VSi [Fm-3m] | AM05 | density of states within about 0.2 eV of the Fermi level: 0.953 states/eV per atom | mean Fermi velocity: 3.684 10⁵ m/s | energy relative to the P213 structure: 526.1 meV/atom
AlB2-type tantalum diboride, in the MoB₂ lattice | GGA-PBEsol | density of states within about 0.2 eV of the Fermi level: 0.309 states/eV per atom | mean Fermi velocity: 9.416 10⁵ m/s | shear modulus (Hill average): 237.4 GPa | Young's modulus (Hill average): 590.1 GPa | elastic constant C11: 731.5 GPa | elastic constant C12: 191.0 GPa [expt.: unstrained TaB2 (P6/mmm): shear modulus 228 GPa (powder), Young's modulus 478 GPa (ceramic, 298 K, extrapolated to zero porosity)]
Ir₂Al₃ [I4/mmm] | revTPSS | density of states within about 0.2 eV of the Fermi level: 0.610 states/eV per atom
indium antimonide (InSb) [P6₃/mmc], pressurized to 1 GPa | MVS | density of states within about 0.2 eV of the Fermi level: 0.395 states/eV per atom
Pb₂Si₅C [Cmm2], in the Sn₂Si₅C lattice | WC | density of states within about 0.2 eV of the Fermi level: 0.220 states/eV per atom
EuAg₂Ga₂ [I4/mmm] | WC | density of states within about 0.2 eV of the Fermi level: 1.167 states/eV per atom | spin polarisation near the Fermi level: 51.25 % | largest spin moment on one atom: 6.676 μB
Fe₈Co₂Si (001) [C2/m], 11.9-Å-thick slab | r2SCAN+rVV10 | density of states within about 0.2 eV of the Fermi level: 0.611 states/eV per atom | spin polarisation near the Fermi level: -42.27 % | largest spin moment on one atom: 3.138 μB
Hf₄SnC₂As [P6̄m2] | LDA | density of states within about 0.2 eV of the Fermi level: 0.253 states/eV per atom
LaSm₅IrSe₂ [Amm2] | GGA-PBEsol | density of states within about 0.2 eV of the Fermi level: 4.808 states/eV per atom | spin polarisation near the Fermi level: 86.41 % | largest spin moment on one atom: 5.945 μB
Ga₄N₂PAs [Pm] | SCAN | density of states within about 0.2 eV of the Fermi level: 0.094 states/eV per atom
alpha-titanium [P6₃/mmc] | HSE06 | density of states within about 0.2 eV of the Fermi level: 0.512 states/eV per atom | mean Fermi velocity: 4.843 10⁵ m/s
BaZnGe [P6₃/mmc], in the CaZnGe lattice | HISS | density of states within about 0.2 eV of the Fermi level: 0.043 states/eV per atom
CrFe₃ [P6₃/mmc] | GGA-PBEsol | density of states within about 0.2 eV of the Fermi level: 1.196 states/eV per atom | spin polarisation near the Fermi level: -8.22 % | largest spin moment on one atom: 0.433 μB
TiCu₂ [P6/mmm] | rSCAN | density of states within about 0.2 eV of the Fermi level: 0.668 states/eV per atom | mean Fermi velocity: 4.279 10⁵ m/s
VCr2Mn3 [P4/mmm], +3.38% shear strain between [001] and [110] | GGA-PBEsol | density of states within about 0.2 eV of the Fermi level: 1.338 states/eV per atom | energy relative to the unstrained cell: 4.409 meV/atom | shear stress: 3.803 GPa
B2 uranium monobismuthide | r²SCAN | density of states within about 0.2 eV of the Fermi level: 0.672 states/eV per atom | mean Fermi velocity: 2.525 10⁵ m/s | spin polarisation near the Fermi level: 61.24 % | shear modulus (Hill average): 21.81 GPa | Young's modulus (Hill average): 59.21 GPa | elastic constant C11: 91.82 GPa
MgNi₄Ga₃ [R3̄m], pressurized to 4 GPa | r²SCAN | density of states within about 0.2 eV of the Fermi level: 0.419 states/eV per atom
C40 vanadium disilicide [P6₂22] | HSE06 | density of states within about 0.2 eV of the Fermi level: 0.360 states/eV per atom
cubic rhenium trioxide | GGA-PBEsol | density of states within about 0.2 eV of the Fermi level: 0.212 states/eV per atom | mean Fermi velocity: 8.953 10⁵ m/s | Drude plasma energy (mean over directions): 5.834 eV | resistivity times mean free path, ρλ (mean over directions): 12.92 10⁻¹⁶ Ω m² [expt.: plasma energy 5.5 eV]
WTiRu₂C₄ [Pmm2] | GGA-PBEsol | density of states within about 0.2 eV of the Fermi level: 0.272 states/eV per atom | shear modulus (Hill average): 210.1 GPa | Young's modulus (Hill average): 524.3 GPa | Poisson's ratio (Hill average): 0.248 | longitudinal speed of sound in a polycrystal: 7.845 km/s | transverse speed of sound in a polycrystal: 4.542 km/s
MnPt₄Cd₃ [Pmmm] | GGA-PBEsol | density of states within about 0.2 eV of the Fermi level: 0.287 states/eV per atom | spin polarisation near the Fermi level: -9.02 % | shear modulus (Hill average): 60.35 GPa | Young's modulus (Hill average): 162.2 GPa | largest spin moment on one atom: 3.984 μB | Poisson's ratio (Hill average): 0.344
Pd7In [I4/mmm], at 2.5 GPa | OFR2 | density of states within about 0.2 eV of the Fermi level: 1.224 states/eV per atom
ZnAu [P4/mmm], in the TaAu lattice | r²SCAN | density of states within about 0.2 eV of the Fermi level: 0.288 states/eV per atom | mean Fermi velocity: 12.37 10⁵ m/s | shear modulus (Hill average): 9.73 GPa | Young's modulus (Hill average): 27.94 GPa | elastic constant C11: 120.0 GPa | elastic constant C12: 60.92 GPa
Zr4AgGa [I422], -0.8% uniaxial strain along [100] | HISS | density of states within about 0.2 eV of the Fermi level: 0.763 states/eV per atom